Computed values

Ca2(O2)F5 (Cmmm); DFT-HSE06; calculated bandgap: 1.27 eV
Cu<sub>3</sub>Co<sub>4</sub>O<sub>7</sub> (P3m1, no. 156); r2SCAN+U; calculated bandgap: 1.40 eV
Ba<sub>2</sub>WO<sub>5</sub> (Pnma, no. 62), +2.4% [100] uniaxial strain; RS-DDH; calculated bandgap: 4.99 eV; vs measured: unstrained Ba2WO5 (Pnma): band gap = 3.9 eV (powder, UV-vis diffuse reflectance)
TlMn<sub>2</sub>Cl<sub>5</sub> (Cmcm, no. 63); DFT-HSE06; calculated bandgap: 4.90 eV